| Compound | Space group | Method | Result | expt. |
|---|---|---|---|---|
| SrNiZn2 | R3m | r²SCAN | shear modulus 23.3 GPa; Young's modulus E 61.7 GPa; Poisson's ratio 0.32; crystal density 5.52 g/cm3; bulk modulus (K) 55.7 GPa; universal elastic anisotropy (AU) 2.4 | - |
| Ti4N3 | I4/mmm | r²SCAN | shear modulus 113 GPa; Young's modulus E 295 GPa; Poisson's ratio 0.30; crystal density 5.15 g/cm3; bulk modulus (K) 247 GPa; universal elastic anisotropy (AU) 0.67 | - |
| C12H8N4O14Pr2 | C2/c | r²SCAN+rVV10 | shear modulus 13.6 GPa; Young's modulus E 34.9 GPa; Poisson's ratio 0.29; crystal density 2.54 g/cm3; bulk modulus (K) 23.7 GPa; universal elastic anisotropy (AU) 3.9 | - |
| Cu3GeO4 | Pmn2_1 | r²SCAN | shear modulus 25.8 GPa; Young's modulus E 71.2 GPa; Poisson's ratio 0.38; crystal density 5.90 g/cm3; bulk modulus (K) 85.5 GPa; universal elastic anisotropy (AU) 7.4 | - |
| Sr2BiFeO6 | P2_1/m | r²SCAN+U | shear modulus 69 GPa; Young's modulus E 179 GPa | - |
| Dy2O3 | P3m1 | r²SCAN | shear modulus 45 GPa; Young's modulus E 122 GPa | Dy2O3 (Ia-3): Young's modulus = 186 GPa (powder, sonic resonance); Dy2O3 (Mn2O3 type, Ia-3): shear modulus = 64.4 GPa (polycrystal, 298 K, resonance) |
| SrLa5Sb6 | C2/m | r²SCAN+rVV10 | shear modulus 25.0 GPa; Young's modulus E 64.7 GPa; Poisson's ratio 0.30; crystal density 5.95 g/cm3; bulk modulus (K) 52.6 GPa; universal elastic anisotropy (AU) 2.4 | - |
| LiSb3O4Br2 | Amm2 | r²SCAN | shear modulus 28.4 GPa; Young's modulus E 72.2 GPa; Poisson's ratio 0.27; crystal density 5.61 g/cm3; bulk modulus (K) 47.1 GPa; universal elastic anisotropy (AU) 2.4 | - |
| Li4Pd3Ga | R3m | r²SCAN | shear modulus 24 GPa; Young's modulus E 66 GPa | - |
| Ra2RhO5 | Pnma | r²SCAN | shear modulus 42 GPa; Young's modulus E 107 GPa | - |
| SrY2Se4 | Pnma | r²SCAN | shear modulus 28 GPa; Young's modulus E 72 GPa | - |
| Cs2LiVCl6 | P-3m1 | r²SCAN+U+rVV10 | shear modulus 10.6 GPa; Young's modulus E 27.1 GPa; Poisson's ratio 0.27; crystal density 3.37 g/cm3; bulk modulus (K) 19.7 GPa; universal elastic anisotropy (AU) 1.0 | - |
| ReTeS | F-43m | r²SCAN+rVV10 | shear modulus 51 GPa; Young's modulus E 128 GPa | - |
| Nb2PdSn | Immm | r²SCAN | shear modulus 50 GPa; Young's modulus E 137 GPa | - |
| L12 CoNi3 | Pm-3m | r²SCAN | shear modulus 92.0 GPa; Young's modulus E 241 GPa; Poisson's ratio 0.31; crystal density 9.16 g/cm3; bulk modulus (K) 213 GPa; universal elastic anisotropy (AU) 0.66 | - |
| L21 Ru2MnSb | - | r²SCAN | shear modulus 107 GPa; Young's modulus E 274 GPa; Poisson's ratio 0.28; crystal density 10.5 g/cm3; bulk modulus (K) 211 GPa; universal elastic anisotropy (AU) 0.13 | - |
| ScRhTe | F-43m | r²SCAN+rVV10 | shear modulus 53 GPa; Young's modulus E 140 GPa | - |
| MgMn2Pd5 | I4/mmm | r²SCAN | shear modulus 52.7 GPa; Young's modulus E 140 GPa; Poisson's ratio 0.33; crystal density 9.21 g/cm3; bulk modulus (K) 140 GPa; universal elastic anisotropy (AU) 1.7 | - |
| Y4HfNb2O12 | C2/m | r²SCAN | shear modulus 87 GPa; Young's modulus E 225 GPa | - |
| HfTaFe | I4mm | r²SCAN | shear modulus 73.9 GPa; Young's modulus E 192 GPa; Poisson's ratio 0.30; crystal density 13.8 g/cm3; bulk modulus (K) 160 GPa; universal elastic anisotropy (AU) 0.27 | - |
| AgTaO3 | R-3c | r²SCAN | shear modulus 74 GPa; Young's modulus E 196 GPa | - |
| Zn3Sb2(NH3)12S8·2NH3 | P-1 | r²SCAN+rVV10 | shear modulus 5.8 GPa; Young's modulus E 15.4 GPa; Poisson's ratio 0.33; crystal density 2.07 g/cm3; bulk modulus (K) 13.7 GPa; universal elastic anisotropy (AU) 1.2 | - |
| Cr2MnGeN | Pmm2 | r²SCAN | shear modulus 49.1 GPa; Young's modulus E 128 GPa; Poisson's ratio 0.31; crystal density 6.38 g/cm3; bulk modulus (K) 110 GPa; universal elastic anisotropy (AU) 1.7 | - |
| Sc2HfRh3Ge3 | Amm2 | r²SCAN | shear modulus 77.9 GPa; Young's modulus E 202 GPa; Poisson's ratio 0.30; crystal density 8.97 g/cm3; bulk modulus (K) 167 GPa; universal elastic anisotropy (AU) 0.11 | - |
| NbNi8 | I4/mmm | r²SCAN | shear modulus 91.9 GPa; Young's modulus E 242 GPa; Poisson's ratio 0.32; crystal density 9.29 g/cm3; bulk modulus (K) 223 GPa; universal elastic anisotropy (AU) 0.91 | - |
| BaMg2Si2O7 | C2/c | r²SCAN | shear modulus 42.7 GPa; Young's modulus E 106 GPa; Poisson's ratio 0.24; crystal density 3.72 g/cm3; bulk modulus (K) 67.0 GPa; universal elastic anisotropy (AU) 0.49 | - |
| TaPd5Pt6 | Immm | r²SCAN | shear modulus 74.7 GPa; Young's modulus E 203 GPa; Poisson's ratio 0.36; crystal density 17.1 g/cm3; bulk modulus (K) 234 GPa; universal elastic anisotropy (AU) 0.82 | - |
| ZnGa4As4S | R3m | r²SCAN | shear modulus 45.1 GPa; Young's modulus E 112 GPa; Poisson's ratio 0.24; crystal density 5.06 g/cm3; bulk modulus (K) 72.6 GPa; universal elastic anisotropy (AU) 0.50 | - |
| AgZn3 | Pnma | r²SCAN | shear modulus 37 GPa; Young's modulus E 98 GPa | - |
| C5H7N2O3PZn | P2_1/c | r²SCAN+rVV10 | shear modulus 9.5 GPa; Young's modulus E 24.3 GPa; Poisson's ratio 0.29; crystal density 2.17 g/cm3; bulk modulus (K) 18.8 GPa; universal elastic anisotropy (AU) 0.74 | - |
| PbAlIO6 | P312 | r²SCAN | shear modulus 53.4 GPa; Young's modulus E 138 GPa; Poisson's ratio 0.29; crystal density 6.27 g/cm3; bulk modulus (K) 105 GPa; universal elastic anisotropy (AU) 0.97 | - |
| Ca2AgO3 | C2/c | r²SCAN | shear modulus 59 GPa; Young's modulus E 151 GPa | - |